Simulation summary

C<sub>4</sub>NVW<sub>4</sub> (P3m1) | r2SCAN | bulk modulus: 387 GPa
FeOCl-type ClOTi | PBE | density: 2.92 g/cm³ | energy above competing phases: 12 meV/atom | cohesive energy: 5.61 eV/atom | states at Fermi level: 0.60 per eV per atom; vs observed: density = 3.14 g/cm³ (FeOCl type, 293 K, pycnometry)
CaMgSi2P4 (I-4) | r2SCAN+rVV10 | net magnetic moment: 0.0 μB/atom
AlB2-type B<sub>2</sub>Zr | r2SCAN | resistivity times mean free path, ρλ (along c): 25.43 10⁻¹⁶ Ω m²
Mo<sub>3</sub>Se<sub>4</sub> (R-3m), 2D sheet, 2 layers | PBE+D3(BJ) | cleavage energy: 0.6 J/m2
rock-salt CZr, +2.25% biaxial strain in the (001) plane | BLYP | density of states within about 0.2 eV of the Fermi level: 0.152 states/eV per atom | mean Fermi velocity: 5.471 10⁵ m/s | Drude plasma energy (mean over directions): 3.041 eV | Drude plasma energy (in the basal plane): 3.067 eV | Drude plasma energy (along c): 2.989 eV | resistivity times mean free path, ρλ (mean over directions): 33.17 10⁻¹⁶ Ω m²
CsFRb (P-3m1) | vdW-DF3-opt2 | volume: 42 Å³/atom
Cs<sub>2</sub>Pt<sub>3</sub>S<sub>4</sub> (Fmmm) | HSE06 | volume: 28 Å³/atom; vs observed: volume = 26.22 Å³/atom (diffraction)
AgBr<sub>2</sub>Cs (Cmcm) | r2SCAN, of the electrons alone | refractive index: 1.840 | birefringence: 0.031
CeRh3B (Pm-3m) | r2SCAN | volume: 15 Å³/atom; vs observed: volume = 14.56 Å³/atom (diffraction)
CsTm(SO4)2 (P-3m1) | r2SCAN | formation energy: -2.3 eV/atom
CrFe<sub>3</sub>H<sub>4</sub>O<sub>8</sub> (R3m) | a switching path (energies and Berry phases in r2SCAN+rVV10) | ideal switching field: 12.4 MV/cm
AlCuNiPt (Pmmm) | r2SCAN | density: 11.38 g/cm³ | cohesive energy: 5.03 eV/atom | states at Fermi level: 0.26 per eV per atom
CdMg<sub>2</sub>N<sub>2</sub> (P-3m1) | PBE | hole mass (harmonic mean over directions): 1.349 m_e
LaAuBi2 (P4/nmm) | r2SCAN | volume: 28 Å³/atom
BaSi6ON8 (Imm2) | G₀W₀@r2SCAN | least direct gap by G0W0 from r2SCAN: 6.52 eV | excess of the least direct gap over the band gap by G0W0 from r2SCAN: 0.09 eV